Experimental results

Experiment gives Mn2Co3Ge (P63/mmc, Z = 2, X-ray diffraction) a volume of the unit cell of 154.6 Å³.
Experiments find that YMnO3 (hexagonal, P63cm, 30 atoms per cell) has a volume of the unit cell of 370.7 Å³.
Experiments find that Ce2Fe2S2O3 (I4/mmm, Z = 2, powder X-ray diffraction) has a volume of the unit cell of 284.7 Å³.
Experiment gives CaSn2Rh (Cmcm, Z = 4, X-ray diffraction) a volume of the unit cell of 351.6 Å³.